First-principles data

Formula	Symmetry	System	Functional	Driving force to decompose in water at pH 7 and 1.23 V [eV per atom]	Share of its atoms other than O and H that dissolve or leave as gas at pH 7 and 1.23 V [%]	Volume of the solids with oxygen that it turns into at pH 7 and 1.23 V, over its own
Mg3Hg2	P4/mbm	pH: 7	a Pourbaix diagram (r2SCAN, with tabulated energies of ions and oxides)	4.11	100	0.0
CaPu2O6 (calcium plutonium oxide)	C2/c, No. 15	pH: 7	a Pourbaix diagram (r2SCAN, with tabulated energies of ions and oxides)	0.08	33	0.7